Calculated properties

* MgSnNi2 in Fm-3m: DFT-HSE06 volume 14.3 Å³/atom; vs experiment: volume 14.17 Å³/atom (diffraction)
* trilithium phosphide in Fm-3m: r2SCAN+rVV10 volume 13.0 Å³/atom; vs experiment: Li3P (P63/mmc): volume 14.63 Å³/atom (167 K, diffraction)
* Sr2Ni2As2N in C2/m: DFT-r2SCAN field gradient Vzz (Sr) -2.90 ×10²¹ V/m², field gradient's asymmetry (Sr) 0.93, quadrupole coupling size (Sr) 21.4 MHz, highest NQR line (Sr) 3.30 MHz, field gradient Vzz (Ni) -2.14 ×10²¹ V/m², field gradient's asymmetry (Ni) 0.71
* Mg6AgAu3 in P21/m: DFT-r2SCAN mean Bader basin volume (Mg) 6.6 Å³, mean Bader basin volume (Ag) 35.1 Å³, mean Bader basin volume (Au) 36.1 Å³
* HfRuGe in P-62m: DFT-r2SCAN permittivity at 633 nm (ε1) 12, permittivity at 633 nm (ε2) 21
* Ti2IrCo2NiAl2 in P-4m2: PBEsol+DMFT largest lasting moment of a d shell in the paramagnet 0.612 μB, largest instantaneous moment of a d shell 1.568 μB, mass enhancement of the quasiparticles 1.767
* C10H12N2O3S in P-1: r2SCAN+rVV10 nearest neighbours (H–N) 1.02 Å, nearest neighbours (C–H) 1.08 Å, nearest neighbours (O–N) 1.23 Å, nearest neighbours (C–O) 1.31 Å, nearest neighbours (C–N) 1.35 Å, nearest neighbours (C–S) 1.67 Å
* HfCrAs2 in P-3m1: DFT-r2SCAN absorption of a small sphere in water (400 to 700 nm) 16 μm²/μm³, absorption of a small sphere in water (700 to 1350 nm) 6.2 μm²/μm³